r2SCAN run on SrOHI [No. 12] finished: Vzz at the I nucleus = 4.65 ×10²¹ V/m², (Vxx − Vyy)/Vzz at the I site = 0.82, magnitude of the I quadrupole coupling constant = 77.4 MHz, max. NQR freq. (I) = 21.1 MHz
r2SCAN run on SnAg3Ge4P6 [No. 121] finished: theoretical density = 5.27 g/cm^3, formation energy with respect to competing phases = 32 meV atom⁻¹, atomisation energy per atom = 3.44 eV/atom
r²SCAN+rVV10 run on OsBrCl6 [No. 15] finished: mh* at 11° from [101] = 6.8 m_e, hole effective mass along the b axis = 21 m_e, mh* at 8° from [10−1] = 26 m_e
r²SCAN+U and HSE06 run on NiCu2F6 [No. 12] finished: frequency of the highest polar LO mode = 591 1/cm
r²SCAN+U run on EuCuP2O7 [P-1] finished: magnetic moment at the Eu site = 6.41 μ_B, magnetic moment at the Cu site = -0.45 μ_B
r²SCAN+rVV10 run on C8H8O2 [P-1] finished: electron mass 6° off the [101] direction = 1.2 m_e, electron mass 10° off the [10−1] direction = 2.6 m_e, effective mass of electrons (4° from the normal to the a–c plane) = 15 m_e
r²SCAN+rVV10 shifted to the HSE06 gap run on PtGeF6 [No. 12] finished: long-wavelength limit of the optical refractive index n∞ = 1.62, high-frequency relative permittivity = 2.64, index of refraction at 589 nm = 1.64, double refraction at long wavelengths = 0.079, birefringence at 589 nm = 0.083, Abbe value = 48
r²SCAN+rVV10 run on RbNaGa2Br8 [R-3] finished: energy above the ground-state hull = 0.0 meV atom⁻¹, atomisation energy per atom = 2.97 eV/atom, theoretical density = 3.90 g/cm^3
r2SCAN run on Zr3HfC2Te2 [No. 156] finished: ρλ figure of merit along the worst transport axis = 40.2 ×10⁻¹⁶ Ω m²
r²SCAN+rVV10 shifted to the HSE06 gap run on Sc2GeSe4 [No. 227] finished: direct optical absorption coefficient α at λ = 589 nm = 25 per μm, ideal solar cell efficiency η (thickness L = 0.5 μm, direct absorption) = 31.5 %
r²SCAN+SOC run on AlAg5 [No. 123], at 3 GPa finished: atomic volume = 16.5 Å³/atom
BEEF-vdW against the same mixture relaxed again run on WNaO3 [No. 12], compare: mixture finished: BEEF-vdW energy relative to the mixture of competing phases = 56 meV atom⁻¹
HSE06 run on TaNS [P213] finished: theoretical Eg^dir = 3.08 eV, theoretical band gap in the presence of spin-orbit coupling = 2.36 eV
PET-OMat-S (machine-learned potential) run on CGe2Si5 [No. 156] finished: softest optical mode frequency at q = 0 (negative if unstable) = 77.52 1/cm
r²SCAN+rVV10 run on PmBaLiSe3 [No. 11] (remark: 4f levels left out) finished: energy above the ground-state hull = 6 meV atom⁻¹, theoretical density = 5.10 g/cm^3
r²SCAN+rVV10 with HSE06 band edges run on cubic Si(111)/hexagonal Al5C3N(0001) stack finished: valence band lineup (film measured from the substrate) = 0.808 eV, conduction band lineup (film measured from the substrate) = -0.377 eV
r2SCAN run on W2B [No. 70] finished: atomic volume = 12.3 Å³/atom; vs observed: W2B (I4/mcm): volume = 12.26 Å³/atom (diffraction)
r²SCAN with HSE06 band edges run on 3C-SiC [No. 216], Mg interstitial (Mg_{i}), in the growth that favours it most (remark: further charges may be stable) finished: midgap formation energy = 4.53 eV
r²SCAN with HSE06 band edges run on Sc2S3 [P-1], interstitial S, in the growth that favours it most (remark: further charges may be stable) finished: midgap formation energy = 1.35 eV
r2SCAN run on HfCaTeO6 [No. 149] finished: modulus of rigidity = 52 GPa, Young's modulus E = 134 GPa
r²SCAN+U run on NiSeO4 [No. 63] finished: effective electron mass in the a direction = 0.37 m_e, me*[010] = 0.55 m_e, effective electron mass in the c direction = 0.55 m_e
r²SCAN+D3(BJ) run on C5H3At2N [No. 42] finished: atomic volume = 16.7 Å³/atom
r²SCAN with spin–orbit coupling run on Y4N2SeS2 [No. 12] finished: valence-band spin splitting Δv = 0.00 meV, valence-band spin-splitting constant = 0.00 eV Å, spin splitting of the conduction band = 0.00 meV, spin-splitting parameter α of the conduction band = 0.00 eV Å
r²SCAN+rVV10 and r²SCAN run on MgCdSn2P4 [I-4] (remark: signs depend on the cell's orientation) finished: d14 = 3.1 pC/N, d15 = 0.5 pC/N, d31 = 0.7 pC/N, d36 = 2.7 pC/N
r2SCAN run on AuHo3O6 [No. 2] finished: mh* at 27° from [01−1] = 1.5 m_e, mh* at 18° from [1−1−1] = 2.0 m_e, hole mass 15° off the a-axis = 4.3 m_e
r2SCAN run on SrN2H4 [No. 141] finished: ν of the strongest IR band = 225 1/cm, intensity of the strongest IR band = 758 km/mol, total intensity of the IR-active modes = 1493 km/mol, frequency of the highest polar LO mode = 3461 1/cm
r²SCAN+U run on UAgLi2Br8 [No. 2] finished: spacing between the uppermost valence band and the next one of like spin = 0.01 eV
r²SCAN with spin–orbit coupling run on WO3 [No. 113], electrons as charge carriers finished: absolute Seebeck coefficient S(T = 300 K) at doping level N = 1e+18 cm⁻³ = -495 uV/K, absolute Seebeck coefficient S(T = 300 K) at doping level N = 1e+19 cm⁻³ = -302 uV/K, absolute Seebeck coefficient S(T = 300 K) at doping level N = 1e+20 cm⁻³ = -136 uV/K, absolute Seebeck coefficient S(T = 300 K) at doping level N = 1e+21 cm⁻³ = -20 uV/K
HSE06 run on TiMnS4 [No. 10] finished: theoretical E_gap = 0.53 eV
r²SCAN+U run on PdNi3Rb2F12 [No. 166] finished: total magnetic moment per atom = 0.11 μB per atom
r²SCAN+rVV10 shifted to the HSE06 gap run on ZrRa2Se4 [No. 139] finished: theoretical excess of the optical onset over the energy gap = 0.16 eV, direct absorption onset at α = 10 μm⁻¹ = 2.26 eV, direct optical absorption coefficient α at λ = 589 nm = 6.1 per μm, ideal solar cell efficiency η (thickness L = 0.5 μm, direct absorption) = 24.6 %
MACE-MPA-0 (machine-learned potential) run on In3Ru [No. 136] (remark: without LO-TO splitting) finished: highest optical phonon frequency at Γ = 224 1/cm